Calculated properties

Compound & Space group & System & Theory & Remark & Calculated energy gap [eV] & measured \\
\hline
trigonal BaNbRhO$_{6}$ & P312, no. 149 & (11-20) facet, 7.9 Å thick & HISS & - & 2.17 & - \\
Na3(SeO4)F & P-43m & - & DFT-HSE06 & - & 6.21 & - \\
CsK3Cd2Pb2 & Pm & - & DFT-r2SCAN & - & 0.23 & - \\
rhombohedral Cr$_{3}$MoO$_{6}$ & R3, no. 146 & - & DFT-HSE06 & - & 2.52 & - \\
tetragonal ordered AgIn$_{0.5}$Ga$_{0.5}$Se$_{2}$ & I-4, no. 82 & - & HSE06+D3 & - & 1.26 & AgIn0.5Ga0.5Se2 (alloy, I-42d): band gap 1.4 eV (optical transmission edge) \\
trigonal CsCdTlCl$_{6}$ & P312, no. 149 & biaxially strained by +1.5% in the (0001) plane, cell otherwise fixed & r2SCAN50+SOC & - & 6.44 & - \\
Li2AgPO4 & I-42m & - & B1WC & - & 3.64 & - \\
tetragonal ordered Zr$_{0.5}$Ti$_{0.5}$Ru$_{2}$Sn & P4/mmm, no. 123 & - & DFT-HSE06 & - & 0.57 & - \\
hexagonal KPb$_{2}$C$_{2}$O$_{6}$F & P6$_{3}$/mmc, no. 194 & - & HSE06+D3 & - & 4.46 & band gap 3.9 eV (UV-vis absorption edge) \\
W3MoO12 & I4mm & +2.4% uniaxial strain along [100] & TASK & - & 0.99 & - \\
zircon-type neodymium orthovanadate & - & using the r²SCAN-relaxed structure & CAM-B3LYP & 4f levels left out & 7.66 & band gap 3.72 eV (optical absorption) \\
cubic Y$_{3}$ScO$_{6}$ & Ia-3, no. 206 & - & GW (G0W0 from r2SCAN) & - & 5.91 & - \\
tetragonal ordered Zr$_{2.5}$Ti$_{0.5}$Pd$_{2}$ & P4/mmm, no. 123 & - & DFT-r2SCAN & - & 0.00 & - \\
triclinic Rb$_{2}$(C$_{6}$HO$_{4}$Cl$_{2}$)$_{2}$(C$_{6}$H$_{2}$O$_{4}$Cl$_{2}$)·6H$_{2}$O & P-1, no. 2 & - & DFT-HSE06 & - & 2.03 & - \\
1T-manganese diselenide & - & +2.25% equibiaxial strain in (0001) & vdW-DF-cx & - & 0.00 & - \\
orthorhombic Sn$_{4}$SbAs$_{2}$ & Fmm2, no. 42 & - & HSE12s & - & 0.00 & - \\
Cs2TbYS4 & P-3m1, trigonal & - & DFT-HSE06 & 4f levels left out & 3.09 & - \\
monoclinic Sr$_{4}$CoFeN$_{4}$ & P2$_{1}$/m, no. 11 & - & DFT-r2SCAN & - & 0.76 & - \\
K2Ba7(O2)8 & P-1 & - & DFT-HSE06 & - & 3.71 & - \\
trigonal TiMo$_{3}$S$_{6}$Te$_{2}$ & P3m1, no. 156 & biaxially strained by +3% in the (0001) plane, cell otherwise fixed & DFT-r2SCAN & - & 0.00 & - \\
D03 triiron aluminide & - & - & TM & - & 0.00 & band gap 0 eV (metallic, no gap) \\
trigonal SrCoO$_{6}$Br & P312, no. 149 & - & DFT-r2SCAN & - & 1.34 & - \\
orthorhombic antimony selenide iodide & Pnma, no. 62 & structure from r2SCAN with the rVV10 vdW correction & PBE0 & - & 2.61 & optical gap 1.66 eV (single crystal, 300 K, optical transmission) \\
rhombohedral palladium monoselenide & R-3m, no. 166 & - & LDA (VWN) & - & 0.00 & PdSe (B34, P42/m): band gap 0.2 eV (polycrystal, thermal gap, n-type) \\
rhombohedral Au$_{3}$NbSe$_{3}$Te & R3m, no. 160 & - & TASK & - & 1.27 & - \\
hexagonal U$_{2}$NiZnSn$_{2}$ & P-6m2, no. 187 & +2% equibiaxial strain in (0001) & vdW-DF-cx & - & 0.00 & - \\
La3YLu2O9 & P3m1 & - & DFT-HSE06 & - & 5.38 & - \\
Ca4Cd2SbAsBi2 & Cm & on the lattice of Ca4Zn2SbAsBi2 & evGW0@r2SCAN & - & 0.92 & - \\
MgIn2Se2Te2 & P1 & - & DFT-PBEsol & - & 1.02 & - \\
monoclinic NaSbH$_{2}$Cl$_{8}$ & C2/m, no. 12 & - & r2SCAN+rVV10 & - & 2.49 & - \\
B2 VRu & Pm-3m, no. 221 & +3% equibiaxial strain in (110) & DFT-PBEsol & - & 0.00 & unstrained VRu (CsCl type, Pm-3m): band gap 0 eV (a metal, no gap) \\
tetragonal HfIr$_{2}$Au & P4/mmm, no. 123 & - & DFT-r2SCAN & - & 0.00 & - \\